r2SCAN+U predicts that V2MgO4 (space group No. 88) has a mean on-site force constant Φ_ii of Mg of 197 N/m, a mean on-site force constant Φ_ii of V of 309 N/m and a mean on-site force constant Φ_ii of O of 220 N/m.
r2SCAN+rVV10 gives Ti(0001)/LaOBr(001) (remark: this method failed a lab check: a work of adhesion's change between two substrates) a work of separation W_sep of 0.810 J m-2, a work of adhesion (lesser of the work of separation and twice the metal surface energy) of 0.809 J m-2 and a contact angle (CA) of 132 deg.
DFT (r2SCAN) gives Ta3Zr (space group No. 65) a K_0 of 161 GPa.
SevenNet-0 (machine-learned potential) gives AuPtO2 (space group No. 10) (-1% uniaxial strain along [001]) a strain energy of 0.464 meV per atom and a σ_uniaxial (tensile > 0) of -0.868 GPa.
DFT (r2SCAN) gives SnNbTiC (space group No. 164) an imaginary dielectric function ε_2 (interband only) at 3 eV of 16 and an imaginary dielectric function ε_2 (interband only) at 5 eV of 13.
r2SCAN with HSE06 band edges predicts that a boron vacancy defect in Mg2B24C (space group No. 118) (site 8i at 0.08 0.33 0.6, in the growth that favours it most) has a formation energy at the VBM for charge state -1 of 4.98 eV, a formation energy at the VBM for charge state -2 of 6.92 eV and a formation energy at the VBM for charge state -3 of 10.22 eV.
DFT (r2SCAN) gives Al4Cu2La3 (space group No. 12) an elastic stiffness C46 of 4.5 GPa.
DFT (r2SCAN) gives the (100) facet of C15 Fe2Gd (outermost layer Gd, subsurface 2 Fe and, on the other side, outermost layer 2 Fe, subsurface Gd) an average surface energy of 1.59 J m-2 and a directionally averaged mean tensile surface stress f of 0.8 N/m.
r2SCAN with HSE06 band edges predicts that nitrogen at the oxygen position in GaNdBaO4 (space group No. 19) (site 4a at 0.16 0.75 0.47) has a ZPL of the conduction-band-to-defect transition (initial charge state 0) of 3.26 eV, a structural relaxation energy after a defect of charge 0 captures an electron of 0.90 eV, a ⟨ħω⟩ (e⁻ capture, initial q = 0) of 49 meV, a HR factor S, lower limit (e⁻ capture, charge state 0) of 18.3, a classical nonradiative multiphonon (NMP) barrier for electron capture in charge state 0 of 1.54 eV and a peak photon energy emitted if electron capture by the 0 charge state is radiative of 2.36 eV.
DFT (r2SCAN) predicts that Pt5Ni6W (space group No. 71) has a volume magnetization μ_0M of 0.22 T and a spin polarization of the density of states at the Fermi level of -39 %.
r2SCAN+rVV10 gives MgS (space group Cmcm) a CBM effective mass of 0.52 m₀.
DFT (r2SCAN) predicts that ThLa2S5 (space group No. 62) (at 300 K) has a percentage ratio of third-order to harmonic forces under classical thermal sampling of 16, a 4ph percentage of the scattering rate of heat-carrying modes of 4 and a Wigner coherence term as a percentage of total κ_L of 10.
r2SCAN+rVV10 predicts that Ga2SbTe4Cl7 (space group P21/c) has an average QTAIM charge of Ga of 1.64 e, an average QTAIM charge of Sb of 0.64 e, an average QTAIM charge of Te of 0.06 e and an average QTAIM charge of Cl of -0.60 e.
HSE06+D3(BJ) gives C14H8S6 (space group No. 14) (at 3 GPa) (remark: doubtful: the cell isn't fully relaxed) a volume of 11 Å³ per atom. In experiments on C14H8S6 (P21/c) at ambient pressure, the volume is 13.42 Å³/atom (298 K, diffraction).
r2SCAN with HSE06 band edges gives a rubidium vacancy defect in Na2RbBO3 (space group No. 59) (remark: further charges may be stable) a PL FWHM (300 K, electron capture, initial charge 0) of 0.65 eV.
r2SCAN with HSE06 band edges gives K on Ba's site in BaAl(BO3)F2 (space group P-62c) (remark: further charges may be stable) an acceptor ionization energy (0/-) of 1.74 eV and a trap depth E_c − E_t (0/-) of 6.57 eV.
DFT (r2SCAN) predicts that Sn4RhNiBa2 (space group No. 38) has a dip position in the reflection spectrum of 610 nm and a R at the reflectance dip of 40 %.
DFT (r2SCAN) gives WNbBa2N5 (space group No. 36) (at 300 K) a percentage ratio of third-order to harmonic forces under classical thermal sampling of 14, a 4ph percentage of the scattering rate of heat-carrying modes of 6 and a Wigner coherence term as a percentage of total κ_L of 5.
r2SCAN+rVV10 shifted to the HSE06 gap predicts that AsOF (space group Pna21) has a direct absorption onset at α = 1 μm⁻¹ of 5.74 eV, a calculated absorption onset energy minus bandgap of 0.31 eV, a direct absorption onset at α = 10 μm⁻¹ of 5.89 eV, an α_dir(589 nm) of 0.00 per μm and a η_max of an ideal 0.5 μm thick solar cell (direct transitions only) of 0.0 %.
r2SCAN+rVV10 with HSE06 band edges predicts that P213 FeSi(100) on P42/mnm FeGa3(001) has a valence band discontinuity ΔE_v (positive if higher in FeSi) of -0.03 eV and a conduction band discontinuity ΔE_c (positive if higher in FeSi) of 0.51 eV.
DFT (r2SCAN) gives AlInAu2La (space group No. 129) (remark: metallic, and in good metals electrons carry most of the heat) a bulk-to-shear modulus ratio of 3.04, a v_l of 3.68 km s⁻¹, a transverse sound velocity of 1.76 km s⁻¹, a mean sound velocity v_m of 1.98 km s⁻¹, a characteristic Debye temperature Θ of 209 K and an amorphous limit of the lattice thermal conductivity of 0.50 W/(m K).
DFT (r2SCAN) predicts that Sn3AlMg4Sr2 (space group No. 115) has an imaginary dielectric function ε_2 (interband only) at 3 eV of 24 and an imaginary dielectric function ε_2 (interband only) at 5 eV of 4.3.
r2SCAN+U predicts that MnLa4Si3O13 (space group No. 173) has an electron effective mass m_n* (density of states) of 0.46 m₀, an effective density of states at the conduction band edge at room temperature of 7.9e+18 cm⁻³, a gap to the next-higher conduction band in the same spin channel of 0.36 eV, an E_CBM(opposite spin) − E_CBM of 0.11 eV, a hole eff. mass of 26 m₀ and a density-of-states mass m_d* for holes of 14 m₀.
DFT (r2SCAN) predicts that CuGaHfSe3 (space group Cmcm) has a calculated dE_g^dir/d ln V of 0.60 eV and a bulk modulus (K) of 39.9 GPa.
DFT (r2SCAN) predicts that Heusler SnPd2Sc (space group No. 225) has a phonon energy at 50% accumulation of the 77 K electrical resistivity of 6.6 meV.
Boltzmann equation in r2SCAN+U gives Ta3TiCu2O11 (space group No. 9) (temperature: 300) (remark: without scattering by spins) an isotropically averaged lattice contribution to the thermal conductivity at room temperature (DFT+U, r2SCAN functional) of 1.95 W/(m K).
r2SCAN with HSE06 band edges gives a barium vacancy defect in BiBaSbO6 (space group No. 163) a no. of unpaired electrons for defect charge +3 of 1, a no. of unpaired electrons for defect charge +1 of 1, a no. of unpaired electrons for defect charge 0 of 0.00 and a no. of unpaired electrons for defect charge -2 of 0.00.
r2SCAN + spin-orbit coupling gives MnCoNiGe (space group F-43m) an orbital moment μ_L of Mn for spins parallel to the a axis of 0.010 μ_B, an orbital moment μ_L of Co for spins parallel to the a axis of 0.042 μ_B and an orbital moment μ_L of Ni for spins parallel to the a axis of 0.030 μ_B.
DFT (r2SCAN) gives AlCu2Ti (space group No. 225) a lattice parameter a of 5.984 Å, a volumetric mass density of 6.260 g/cm3 and a mean nearest-neighbour (NN) spacing of 2.591 Å. As measured, it has a = 6.024 Å.
r2SCAN+rVV10 predicts that silver at the nickel position in ZnNiPt2 (space group No. 123) (1 in 8) has an electronic DOS in a window of about ±0.4 eV centered on the Fermi energy of 0.624 states/eV per atom, a near-E_F spin polarization of -41.91 %, a net spin magnetization integrated over the cell of 8.97 μ_B and a maximum site-projected spin moment of 0.963 μ_B.
r2SCAN+rVV10 predicts that In2MgSe4 (space group No. 227) has a hydrogenic donor ionization energy E_D of 32.0 meV, an effective Bohr radius of a hydrogenic donor of 17.9 Å and a static relative permittivity ε_r screening a point charge of 12.5.
DFT (r2SCAN) gives Mn5Ga2Al (space group I4/mmm) a volumetric mass density of 6.52 g/cm3.